First-principles data

At the r²SCAN level, monoclinic SrPb2O2Se (space group P2_1/m) shows a vibrational entropy (50 K) of 42.6 J/(mol K), a vibrational entropy (100 K) of 96.0 J/(mol K), a vibrational entropy (200 K) of 172.2 J/(mol K), a vibrational entropy (298 K) of 223.8 J/(mol K), a vibrational entropy (600 K) of 322.8 J/(mol K) and a vibrational entropy (1000 K) of 398.4 J/(mol K).
According to r2SCAN+rVV10, monoclinic Ba6AgN2 (space group C2/m) has an energy above hull of 75 meV/atom, a cohesive energy of 3.31 eV/atom, a states at Fermi level of 0.40 per eV per atom, an unenhanced Sommerfeld coefficient of 8.46 mJ/(mol K²) and a density of 4.25 g/cm³.
According to r²SCAN, Y8Ti (space group I4/mmm) has an energy above hull of 145 meV/atom, a cohesive energy of 4.04 eV/atom, a states at Fermi level of 1.30 per eV per atom, an unenhanced Sommerfeld coefficient of 27.63 mJ/(mol K²) and a density of 4.44 g/cm³.
At the PBEsol+DMFT level, cubic TiAg2In (space group F-43m) shows an electronic heat capacity coefficient γ of 9.612 mJ/(mol K²).
According to r²SCAN, monoclinic CaRhP (space group P2_1/c) has an energy above hull of 31 meV/atom, a cohesive energy of 4.76 eV/atom, a states at Fermi level of 0.28 per eV per atom, an unenhanced Sommerfeld coefficient of 2.01 mJ/(mol K²) and a density of 5.02 g/cm³.
At the r2SCAN+U+rVV10 level, triclinic KAg2CuCl6 (space group P1) shows an energy above hull of 53 meV/atom, a states at Fermi level of 0.30 per eV per atom, an unenhanced Sommerfeld coefficient of 7.0 mJ/(mol K²) and a density of 3.65 g/cm³.
According to r2SCAN, quasi-harmonic to first order, at constant pressure, with the electrons' part, if any, cubic Dy3Mg13 (space group Pm-3m) has a heat capacity at constant pressure at 300 K by r2SCAN of 390 J/(mol K).
At the r2SCAN+rVV10 level, tetragonal Cs7Cd3Br13 (space group I4/mcm) shows a vibrational entropy (50 K) of 345 J/(mol K), a vibrational entropy (100 K) of 662 J/(mol K), a vibrational entropy (200 K) of 1033 J/(mol K), a vibrational entropy (298 K) of 1256 J/(mol K), a vibrational entropy (600 K) of 1654 J/(mol K) and a vibrational entropy (1000 K) of 1946 J/(mol K).
At the PBEsol+DMFT level, orthorhombic ZrTiMn2Co2 (space group Imm2) (1/1 superlattice) shows an electronic heat capacity coefficient γ of 34.056 mJ/(mol K²).
According to r²SCAN, cubic Co4AlSe8 (space group F-43m) has an energy above hull of 43 meV/atom, a cohesive energy of 3.71 eV/atom, a states at Fermi level of 0.82 per eV per atom, an unenhanced Sommerfeld coefficient of 25.2 mJ/(mol K²) and a density of 5.85 g/cm³.
At the r2SCAN+rVV10 level, amorphous Zn52Ge28W20 oxide (remark: a learned potential made the glass) shows a vibrational entropy at 300 K of 2.61 k_B per atom and a zero-point energy of 69.7 meV/atom.
According to r²SCAN, orthorhombic Mn2FeCoP2 (space group Pmc2_1) has an energy above hull of 12 meV/atom, a cohesive energy of 4.35 eV/atom, a states at Fermi level of 0.44 per eV per atom, an unenhanced Sommerfeld coefficient of 6.18 mJ/(mol K²) and a density of 6.79 g/cm³.
According to r2SCAN+rVV10, a-Si0.353B0.176N0.471:H (15 at.% H, 2.541 g/cc) (remark: a learned potential made the glass) has a vibrational entropy at 300 K of 1.109 k_B per atom and a zero-point energy of 134 meV/atom.
At the r²SCAN level, monoclinic NaEr(PO4)F (space group C2/m) shows an isochoric heat capacity (50 K) of 27.2 J/(mol K), an isochoric heat capacity (100 K) of 70.4 J/(mol K), an isochoric heat capacity (200 K) of 119.2 J/(mol K), an isochoric heat capacity (298 K) of 144.8 J/(mol K), an isochoric heat capacity (600 K) of 178.4 J/(mol K) and an isochoric heat capacity (1000 K) of 191.2 J/(mol K).
At the r²SCAN level, monoclinic Ca2Mg3Au2In (space group Cm) shows an energy above hull of 27 meV/atom, a cohesive energy of 2.90 eV/atom, a states at Fermi level of 0.46 per eV per atom, an unenhanced Sommerfeld coefficient of 8.64 mJ/(mol K²), a density of 5.80 g/cm³ and a formation energy with spin-orbit coupling of -0.594 eV/atom.
At the r²SCAN level, rhombohedral Zr3Al4C6 (space group R-3m) shows a volume at 300 K of 12.31 Å³/atom, a density at 300 K of 4.71 g/cm³, a static bulk modulus of 199 GPa, a bulk modulus at 0 K of 194 GPa, a bulk modulus at 300 K of 192 GPa and a heat capacity at constant pressure at 300 K of 234 J/(mol K). Experiment gives Zr3Al4C6 (R3m) a volume of 11.97 Å³/atom (diffraction).